Formula  Symmetry  Case  Theory  Result  expt.
rhombohedral rubidium tin oxide Rb2Sn2O3  R-3m  -  r2SCAN, of the electrons alone, at long wavelengths  refractive index 2.107; birefringence 0.162  -
monoclinic ordered W0.5Mo0.5Te2  Cm  2D sheet, thickness of 2 layers  PBE+D3(BJ)  cleavage energy Ecl 0.61 J/m2  -
rock-salt barium oxide  -  -  DFT (PBEsol)  a 5.511 Å; calculated density 6.084 g/cm³; average nearest-neighbour interatomic distance 2.756 Å; O–neighbour distance averaged over the 6 closest atoms 2.756 Å  a = 5.53 Å (rock salt), density = 5.992 g/cm³ (rock salt, 298 K, X-ray density)
orthorhombic Ag5Te2Br  Pnma  -  r2SCAN meta-GGA  G 10.1 GPa; Young's modulus 28.1 GPa  -
rhombohedral cesium lead fluoride  R3m  -  r2SCAN+rVV10  enthalpy of formation -2.73 eV/atom  -
TiNi2Sn  Fm-3m  -  MS2  atomic volume 13.8 Å³ per atom  volume = 14.11 Å³/atom (diffraction)
monoclinic ordered LuInAl0.5Ga0.5N3  Pm  -  PW91  hole effective mass mh* harmonically averaged over directions 0.671 mₑ  -
tetragonal ordered Ti0.5Hf0.5C  P4/mmm  -  DFT (PBEsol)  enthalpy of formation -0.91 eV/atom  -
CaRh2O4  Pnma  -  r2SCAN meta-GGA  theoretical VBM–CBM gap 1.22 eV  -
orthorhombic radium cerium oxide RaCeO3  Imma  -  r2SCAN meta-GGA  calculated density 7.75 g/cm³; decomposition energy (negative if stable) -33 meV atom⁻¹; cohesive energy Ec 6.16 eV/atom  -
RuNbCN  R3m  -  PET-OMat-S (machine-learned potential)  lowest zone-centre optic mode frequency (negative when imaginary) 157.3 cm⁻¹  -
tetragonal strontium cobalt manganese oxide Sr2CoMnO5  P4/mmm  -  r2SCAN meta-GGA  enthalpy of formation -2.33 eV/atom  -
ThCoP  I41md  -  PBEsol with the coupling to phonons  γ 6.19 mJ/(mol K²)  -
rhombohedral sodium yttrium fluoride  R-3m  -  HSE06@PBE  theoretical VBM–CBM gap 9.02 eV  -
monoclinic ordered ScTa0.5Nb0.5O4  P2  point defect Hf_Sc (site 1 of 2), site fraction 1/4  SevenNet-0+D3(BJ) (machine-learned potential)  substitution energy E_sub 0.26 eV  -
NbTa2VC4  P4/mmm  -  r2SCAN meta-GGA  theoretical VBM–CBM gap 0.00 eV  -